First-principles data

CuInS2 [R3m] by PET-OMAD-S (machine-learned potential) (remark: without LO-TO splitting) -> ω_max(Γ) 335 cm^-1 [lab value: CuInS2 (I-42d): highest zone-centre phonon = 328 cm⁻¹ (infrared spectroscopy)]
TaFeSi [Pnma] by DFT (r2SCAN) (remark: without LO-TO splitting) -> ω_max(Γ) 423 cm^-1
LiSrSbS3 [P21/c] by DFT (r2SCAN) (remark: without LO-TO splitting) -> ω_max(Γ) 344 cm^-1
hcp Ru [P63/mmc] by hybrid DFT (HSE06) (remark: without LO-TO splitting) -> ω_max(Γ) 261 cm^-1
K4Be4AsP3 [Imm2] by SOGGA11 (remark: without LO-TO splitting) -> ω_max(Γ) 601 cm^-1
SrPb2Se3 [Immm] by DFT (PBEsol) (remark: without LO-TO splitting) -> ω_max(Γ) 157 cm^-1
SrLiSb [P-6m2] by optB88-vdW (remark: without LO-TO splitting) -> ω_max(Γ) 380 cm^-1
Ca2MgF6 [I4/mmm] by DFT (PBEsol) (remark: without LO-TO splitting) -> ω_max(Γ) 640 cm^-1
MoW3 [Immm], +2% biaxial strain in the (010) plane by EAM (force field) (remark: without LO-TO splitting) -> ω_max(Γ) 240 cm^-1
La2Sc2Ge2N [I4/mmm] by hybrid DFT (HSE06) (remark: without LO-TO splitting) -> ω_max(Γ) 423 cm^-1
Cs3K3Sb2 [R-3m] by SG4 (remark: without LO-TO splitting) -> ω_max(Γ) 180 cm^-1
C14H14B2N2O12Pt [P-1], at 3 GPa by r²SCAN+D3(BJ) (remark: without LO-TO splitting) -> ω_max(Γ) 3596 cm^-1
Pb5S3Se2 [R-3m], -4.5% uniaxial strain along [0001] by DFT (r2SCAN) (remark: without LO-TO splitting) -> ω_max(Γ) 229 cm^-1
Cu2ZrTeSe2 [C2/m] by DFT (r2SCAN) (remark: without LO-TO splitting) -> ω_max(Γ) 273 cm^-1
α-titanium by DFT (r2SCAN) (remark: without LO-TO splitting) -> ω_max(Γ) 173 cm^-1
magnesium metasilicate [Ibam], +2.25% shear strain between [001] and [010] by DFT (PBEsol) (remark: without LO-TO splitting) -> ω_max(Γ) 1093 cm^-1 [lab value: unstrained MgSiO3 (R-3): highest zone-centre phonon = 802 cm⁻¹ (powder, 293 K, Raman spectroscopy)]